Formula	Symmetry	Case	expt.	Functional	Remark	Result
Ca2Rh2Ga3Sn intermetallic	Cm, No. 8	-	-	r²SCAN	-	interband ε2 at 3 eV 9.8; interband ε2 at 5 eV 6.0
mercury rhodium selenide (HgRh2Se4)	Fd-3m, No. 227	Li_Hg center, optimal growth conditions for forming the defect	-	r²SCAN with HSE06 band edges	further charges may be stable	defect formation energy at mid-gap 0.26 eV
PbSb2Te4	R-3m, No. 166	-	-	r²SCAN and r²SCAN+rVV10	-	highest polar LO phonon frequency 163 1/cm
Ra2CrPaO6	Fm-3m	-	-	r²SCAN+U shifted to the HSE06 gap	-	refractive index extrapolated to infinite wavelength 2.07; high-frequency dielectric constant 4.30; n(589 nm) 2.11; νd 38; direct absorption onset at α = 1 μm⁻¹ 4.90 eV; calculated onset–gap separation (E_onset − E_gap) 0.33 eV
cadmium chromium plutonium oxide (CdCrPuO6)	P-31c, No. 163	-	-	r²SCAN	-	CBM effective mass 9.50 m0
iridium boride (Ir3B2)	Fdd2, No. 43	(010) surface, slab thickness = 12.0 Å	-	r²SCAN+SOC	-	surface formation energy 2.8 J/m^2
Y2CoNi4Si3	P-4m2	-	-	LDA (VWN)	-	magnetization M 0.2 μB per atom
BiCuF5	C2/c	-	-	r²SCAN+U	-	magnetization M 0.0 μB per atom
nordenskiöldine (CaSnB2O6)	-	V_B center, optimal growth conditions for forming the defect	-	r²SCAN with HSE06 band edges	further charges may be stable	defect formation energy at mid-gap 4.60 eV
zirconium antimonide (Zr2Sb)	I4/mmm, No. 139	-	-	PBEsol+SOC	-	plasma frequency 3.6 eV; RMS Fermi speed 0.35 ×10⁶ m/s; electron–phonon coupling-weighted log-average phonon energy ħω_log 14 meV; α²F(ω)/ω-weighted RMS phonon energy 18 meV; product λ⟨ω²⟩ of electron-phonon coupling strength and mean-square phonon energy 180 meV²; median phonon energy weighted by α²F(ω)/ω 16 meV
Li8Sn	I4/mmm	-	-	mBEEF	-	electronic DOS in a window of about ±0.2 eV centered on the Fermi energy 0.338 states/eV per atom
potassium praseodymium dysprosium telluride (K3PrDy2Te6)	C2/m, No. 12	-	-	r²SCAN+rVV10	4f levels left out	energy above the convex hull 3 meV/atom; mass density 5.24 g/cm^3; SOC-corrected formation energy -1.645 eV/atom
cesium mercury iodide (Cs2Hg3I8)	Cm, No. 8	-	-	r²SCAN+rVV10	-	Cs 5p electron count per atom (filled states) 6.0; barycentre of the filled part of the Cs 5p band referenced to the valence band edge Ev -7.37 eV; Hg 5d electron count per atom (filled states) 10; barycentre of the filled part of the Hg 5d band referenced to the valence band edge Ev -6.12 eV; I 5p electron count per atom (filled states) 5.5; barycentre of the filled part of the I 5p band referenced to the valence band edge Ev -1.28 eV
zinc indium sulfide (ZnIn2S4)	R3m, No. 160	-	-	r²SCAN+rVV10 shifted to the HSE06 gap	-	refractive index perpendicular to the c axis at 589 nm 2.67; refractive index n in the crystallographic c direction at λ = 589 nm 3.08
cubic TiPtSn (110)/monoclinic SrBi2O4 (100) junction, fit 2	-	-	-	r²SCAN+rVV10 with HSE06 band edges	-	VBO (TiPtSn relative to SrBi2O4) 2.61 eV; CBO (TiPtSn relative to SrBi2O4) 0.277 eV
MnCu7 intermetallic	Fm-3m, No. 225	(110) surface, top layer a half layer of Cu, then MnCu3	-	r²SCAN	-	surface formation energy 1.8 J/m^2
La3Pd2Al4	C2/m	-	-	r²SCAN	-	spectral width of the hyperbolic regime 0.00 eV; avg. Im ε_inter for λ from 800 to 2500 nm 42
YSc2MgZn4 intermetallic	R-3m, No. 166	-	-	r²SCAN	-	interband ε2 at 3 eV 13; interband ε2 at 5 eV 7.7
Mg3PdZn intermetallic	C2/m, No. 12	-	-	r²SCAN	-	avg. Bader charge (Mg) 1.47 e; avg. Bader charge (Pd) -2.73 e; avg. Bader charge (Zn) -1.67 e
CHLiO2	C2/c, No. 15	-	-	r²SCAN+rVV10 shifted to the HSE06 gap	-	direct absorption onset at α = 1 μm⁻¹ 7.02 eV; calculated onset–gap separation (E_onset − E_gap) 0.14 eV; direct absorption onset at α = 10 μm⁻¹ 7.20 eV; α_direct at λ = 589 nm 0.00 per μm; maximum theoretical PV efficiency for a 0.5-micrometer-thick absorber (direct absorption only) 0.0 %
CaRu4Sn6 intermetallic	I-42m, No. 121	-	-	r²SCAN	-	shortest Ru–Sn bond length 2.57 angstrom; shortest Ca–Ru bond length 3.34 angstrom
Fm-3m Pt(111) on R-3 BaSnF6(11-20)	-	-	-	r²SCAN+rVV10	this method failed a lab check: work of separation	ideal work of separation 0.44 J/m^2
dysprosium gallium garnet (Dy3Ga5O12)	-	-	static permittivity = 12.36 (two-terminal capacitance at 1 MHz)	DFT-LDA	-	total (electronic + ionic) dielectric constant 13
Sr3Ag2 intermetallic	P4/mbm, No. 127	-	-	r²SCAN	-	interband ε2 at 3 eV 3.3; interband ε2 at 5 eV 2.4